Computed values

## Cd5OSe4 (space group I-4m2)
LDA results
atomic volume: 25 Å^3/atom

## OsReTa2HfB2 (space group Amm2)
r2SCAN results
atomic volume: 13 Å^3/atom

## BaSi2TeO8 (space group C2/m)
r2SCAN results
atomic volume: 14 Å^3/atom

## chalcopyrite SnZnAs2 (space group I-42d)
r2SCAN+D3 results
atomic volume: 25 Å^3/atom
measured: volume = 25.04 Å³/atom (diffraction)

## Zn2Au3Mg3 (space group Immm)
r2SCAN results
atomic volume: 17 Å^3/atom

## Cu3Cr4LuO12 (space group Im-3)
PBEsol results
atomic volume: 9 Å^3/atom

## Hg2AgBS4 (space group I-4)
r2SCAN results
atomic volume: 21 Å^3/atom

## NaBiTe2 (space group R-3m)
r2SCAN results
atomic volume: 33 Å^3/atom

## CsNaLiTaS4 (space group I-4)
AM05 results
atomic volume: 28 Å^3/atom

## InSrF6 (space group Fm-3m)
PET-MAD-S 1.6 (machine-learned potential) results
atomic volume: 22 Å^3/atom

## MnTiTe4 (space group C2/m), at 6 GPa
r2SCAN+rVV10 results
atomic volume: 24 Å^3/atom

## SnSe2 (space group R-3m)
r2SCAN+D3(BJ) results
atomic volume: 27 Å^3/atom
measured: SnSe2 (P-3m1): volume = 25.64 Å³/atom (diffraction)

## Fe2TiV3P6O24 (space group P1)
r2SCAN+U results
atomic volume: 12 Å^3/atom

## Ac2TlK3O6 (space group C2/m)
r2SCAN results
atomic volume: 19 Å^3/atom

## Fr2GeAs2 (space group Ibam)
r2SCAN+rVV10 results
atomic volume: 38 Å^3/atom

## ScY8 (space group I4/mmm)
r2SCAN results
atomic volume: 33 Å^3/atom

## HgPb4SeTe4 (space group I4/mmm)
SCAN results
atomic volume: 33 Å^3/atom

## AuAgBa5 (space group P2_1/m)
r2SCAN results
atomic volume: 48 Å^3/atom

## hexagonal W2N3
r2SCAN results
atomic volume: 12 Å^3/atom

## wurtzite BeS (space group P6_3mc), +1.5% biaxial strain in the (11-20) plane
r2SCAN results
atomic volume: 15 Å^3/atom

## GaGeAs (space group Imm2)
r2SCAN+rVV10 results
atomic volume: 23 Å^3/atom

## ZnLi2Br2I2 (space group P1), -1% uniaxial strain along [010]
SG4 results
atomic volume: 31 Å^3/atom

## N (space group C2/c), at 2 GPa
r2SCAN+D3(BJ) results
atomic volume: 16 Å^3/atom

## PtNi4Hf (space group F-43m)
PBEsol results
atomic volume: 12 Å^3/atom

## LuLaRb2Te4 (space group P2/m)
r2SCAN results
atomic volume: 39 Å^3/atom

## LaLuTe3 (space group Pnma)
r2SCAN+rVV10 results
atomic volume: 32 Å^3/atom

## MgAg2Rb2Br6 (space group C2/m)
r2SCAN+rVV10 results
atomic volume: 31 Å^3/atom

## ruarsite (RuAsS)
r2SCAN results
atomic volume: 16 Å^3/atom

## Zn10Si9As12P4Te4 (space group I-4)
r2SCANh results
atomic volume: 22 Å^3/atom

## AlSiTe (space group R-3m)
r2SCAN+rVV10 results
atomic volume: 27 Å^3/atom

## MgGe2O5 (space group Pbam)
HSE06 results
atomic volume: 10 Å^3/atom

## LiPuBr5 (space group C2/c)
r2SCAN+U results
atomic volume: 36 Å^3/atom